B2 HfRu in Pm-3m by GGA-PBE → density of states within about 0.2 eV of the Fermi level 0.215 states/eV per atom, Drude plasma energy (mean over directions) 4.410 eV, resistivity times mean free path, ρλ (mean over directions) 20.73 10⁻¹⁶ Ω m²
NbTiMo2 in Cmmm, on the lattice of NbWMo2 by LDA → density of states within about 0.2 eV of the Fermi level 1.080 states/eV per atom, mean Fermi velocity 4.023 10⁵ m/s
AgCuAl in P3m1, on the lattice of NiCuAl by GGA-PBEsol → density of states within about 0.2 eV of the Fermi level 0.257 states/eV per atom, mean Fermi velocity 9.435 10⁵ m/s, Drude plasma energy (mean over directions) 7.859 eV, Drude plasma energy (in the basal plane) 7.414 eV, Drude plasma energy (along c) 8.681 eV, resistivity times mean free path, ρλ (mean over directions) 8.679 10⁻¹⁶ Ω m²
Hf2ZrTaN4 in I-4m2 by WC → density of states within about 0.2 eV of the Fermi level 0.346 states/eV per atom
B8 iron(II) oxide, +4.5% uniaxial strain along [11-20] by GGA-PBEsol → density of states within about 0.2 eV of the Fermi level 0.820 states/eV per atom, mean Fermi velocity 1.938 10⁵ m/s, largest spin moment on one atom 3.356 μB [experiment: FeO (Fm-3m): ordered moment = 4.03 μB (for Fe, for the composition Fe₀.₉₉O, at 8 K, by neutron diffraction, on a powder)]
LaRu2Si2 in I4/mmm by GGA-PBE → density of states within about 0.2 eV of the Fermi level 0.448 states/eV per atom
AlB2-type NbB2 in P6/mmm, at 4 GPa by LAK → density of states within about 0.2 eV of the Fermi level 0.333 states/eV per atom, mean Fermi velocity 8.575 10⁵ m/s
γ-molybdenum monocarbide in P-6m2 by LDA (VWN) → density of states within about 0.2 eV of the Fermi level 0.212 states/eV per atom, mean Fermi velocity 5.664 10⁵ m/s, Drude plasma energy (mean over directions) 4.306 eV, Drude plasma energy (in the basal plane) 4.466 eV, Drude plasma energy (along c) 3.964 eV, resistivity times mean free path, ρλ (mean over directions) 16.01 10⁻¹⁶ Ω m²